DFT results

K2Cu3(AsO4)3 [I-4] / DFT-r2SCAN (remark: the magnetic order is undecided) / largest atomic magnetic moment: 0.81 μ_B / saturation magnetisation μ_0M_s: 0.15 T / Fermi-level spin polarization magnitude: 100 % / ferromagnetic stabilization energy relative to the lowest competing magnetic order: 0.0 meV per magnetic atom
6H-cadmium(II) iodide [P3m1, trigonal] / DFT (LDA) / mean atomic volume: 33 A^3/atom [experiment: CdI2 (R-3m): volume = 35.47 Å³/atom (diffraction)]
ScTc [Pm-3m, cubic] / DFT-r2SCAN / D_calc: 7.02 g/cm3 / energy above the lowest-energy combination of other phases: 244 meV per atom / density of states at the Fermi level: 1.30 per eV per atom
ThClF3 [C2/m, monoclinic] / the Bethe-Salpeter equation (on r²SCAN's bands) / Bethe-Salpeter binding energy E_b of the first singlet exciton: 1.912 eV / energy separation from S_1 to the first bright excitonic state: 159 meV / total oscillator strength of the lowest bright exciton: 0.49 per nm³ / f_osc (first bright exciton, optimal polarization): 1.5 per nm³ / exciton singlet–triplet splitting: 79.0 meV
hcp Hf [P63/mmc] / PET-OMAD-S (machine-learned potential) / minimum optical phonon frequency ω_min at the Γ point (imaginary modes negative): 76.43 cm^-1
CdSc2Si2O8 [P-3c1, trigonal] / MACE-MPA-0 (machine-learned potential) / minimum optical phonon frequency ω_min at the Γ point (imaginary modes negative): 42.61 cm^-1
CaZn9O10 [Cm, monoclinic] / DFT-r2SCAN / formation energy: -1.8 eV atom⁻¹
Hg2P3Cl [C2/c, monoclinic] / r²SCAN+rVV10 / largest Brillouin scattering figure of merit n⁷p²/ρv: 788.4 10⁻⁹ m² s/kg / orientation-averaged dn/dp: 11.06 10⁻³ per GPa / max. stress optical coefficient (SOC): 49 per TPa / highest AO figure of merit for longitudinal acoustic waves: 116.99 10⁻¹⁵ s³/kg
KCuSe [P6_3/mmc, hexagonal] / r²SCAN with spin-orbit coupling / r2SCAN spin splitting at the valence band maximum: 0.000 meV / r2SCAN Rashba coefficient α_R at the valence band maximum: 0.00 eV Å / CBM spin splitting (r2SCAN): 0.000 meV / Rashba parameter at the conduction band minimum (r2SCAN): 0.00 eV Å / valley splitting energy at the top of the valence band with the r2SCAN meta-GGA: 0.000 meV
alpha-MnSe [Fm-3m] / HSE06+D3 / magnetic moment per atom: 0.0 μ_B/atom
rokühnite (H4FeO2Cl2) / HSEsol / calculated energy band gap: 3.8 eV
ScInGaN3 [P3m1, trigonal] / DFT-r2SCAN / calculated energy band gap: 2.1 eV
rock-salt yttrium monoselenide [Fm-3m, cubic] / DFT-PBEsol / density of states within about 0.2 eV of the Fermi energy: 0.490 states/eV per atom / average band velocity magnitude at E_F: 8.539 10⁵ m/s / isotropic shear modulus μ (Hill approximation): 36.07 GPa / polycrystalline Young's modulus (Hill): 95.15 GPa / elastic stiffness coefficient c11: 222.9 GPa / elastic stiffness coefficient c12: 20.04 GPa
LiIn [Fd-3m] / DFT-r2SCAN / mean atomic volume: 20 A^3/atom [experiment: volume = 19.53 Å³/atom (diffraction)]
HfSSe [P-3m1], at 8 GPa / PBE+D3(BJ) / cell parameter a: 3.528 Å / c-axis length: 11.05 Å / D_calc: 8.074 g/cm3 / mean nearest-neighbor separation: 2.561 Å / shortest S–X distance (X in the first shell): 2.510 Å / longest S bond length in the first coordination shell: 2.510 Å [experiment: HfSSe (CdI2 type, P-3m1) at ambient pressure: a = 3.694 Å]
HfTi2CN2 [P-3m1] / PET-OMat-S (machine-learned potential) / formation energy: -1.5 eV atom⁻¹
CsRh2As2 [I4/mmm] / r²SCAN+rVV10 / D_calc: 6.92 g/cm3 / energy above the lowest-energy combination of other phases: -138 meV per atom / cohesive energy per atom: 4.43 eV atom⁻¹ / density of states at the Fermi level: 0.28 per eV per atom
Ta2AgAl5 [P4/mmm, tetragonal] / DFT-PBEsol / minimum optical phonon frequency ω_min at the Γ point (imaginary modes negative): 27.49 cm^-1
rock-salt scandium phosphide [Fm-3m, cubic] / DFT-PBEsol / mean atomic volume: 18 A^3/atom [experiment: volume = 18.74 Å³/atom (diffraction)]
CeIrSb [Pnma, orthorhombic], (010)-oriented surface / RPBE (remark: on (010), nearest to Ir) / E_ads(dissociated CH4, adjacent fragments, RPBE): 0.55 eV
ScTiNi2P2 [P21/m] / DFT-r2SCAN / formation energy: -1.2 eV atom⁻¹
beryllium telluride [F-43m, cubic], [111] axis strained by +2%, remaining dimensions unchanged / DFT-PBEsol / electron effective mass m*: 0.34 mₑ
AlCoCu2 [P4mm, tetragonal] / DFT-PBEsol / elastic stiffness coefficient c12: 173.1 GPa / elastic stiffness coefficient c13: 156.2 GPa / elastic stiffness coefficient c33: 209.6 GPa / elastic stiffness coefficient c44: 123.6 GPa / largest single-site spin moment (m_max): 0.233 μ_B / free-carrier plasma energy averaged over all directions: 4.385 eV
Zr6CoSb2 [P-62m, hexagonal], wavelength: 633, thickness: 10 / r²SCAN, from the optical spectrum / free-carrier plasma energy: 3.18 eV
TiOF [I41md] / DFT-r2SCAN / D_calc: 3.65 g/cm3 / energy above the lowest-energy combination of other phases: 134 meV per atom / cohesive energy per atom: 6.05 eV atom⁻¹ / density of states at the Fermi level: 0.17 per eV per atom [experiment: TiOF (rutile, P42/mnm): density = 4.22 g/cm³ (X-ray density, X-ray cell)]
CdXe2Br2 [R-3m, rhombohedral] / r²SCAN+D4 / D_calc: 4.46 g/cm3 / energy above the lowest-energy combination of other phases: 17 meV per atom
HfTaNbC3 [I4mm] / MS2 (remark: doubtful: it includes the strain energy of another functional's geometry) / formation energy: -0.7 eV atom⁻¹
Y2Ru2I [P6_3/mmc, hexagonal] / r²SCAN+rVV10 / D_calc: 6.48 g/cm3 / energy above the lowest-energy combination of other phases: 87 meV per atom / cohesive energy per atom: 5.31 eV atom⁻¹ / density of states at the Fermi level: 0.64 per eV per atom
Cs2MnI4 [Pnma] / r²SCAN+U+rVV10 / magnetic moment per atom: 0.0 μ_B/atom
ordered GeSe0.5S0.5 [Pmn2_1, orthorhombic] / DD-RSH-CAM with spin-orbit coupling / calculated energy band gap: 1.4 eV [experiment: GeSe0.5S0.5 (alloy, Pnma): band gap = 1.28 eV (optical absorption)]
zinc-blende ZnS [F-43m], at 10 GPa / DFT-PBEsol / polycrystalline Poisson's ratio ν (Hill average): 0.380 / longitudinal sound velocity v_l (polycrystalline): 5.913 km/s / S-wave velocity of the polycrystalline material: 2.602 km/s / Debye temperature from elastic constants: 337.6 K [experiment: ZnS (sphalerite, F-43m) at ambient pressure: longitudinal speed of sound = 5.31 km/s (mean value for mineral), transverse speed of sound = 2.56 km/s (mean value for mineral); ZnS (zincblende, F-43m) at ambient pressure: Debye temperature = 339 K (calorimetric, low-temperature limit); ZnS (β, F-43m) at ambient pressure: Poisson's ratio = 0.32]
K2NbSbO6 [I4/mmm, tetragonal] / r²SCAN, of the electrons alone, at long wavelengths / refraction index: 2.131 / n_max − n_min: 0.021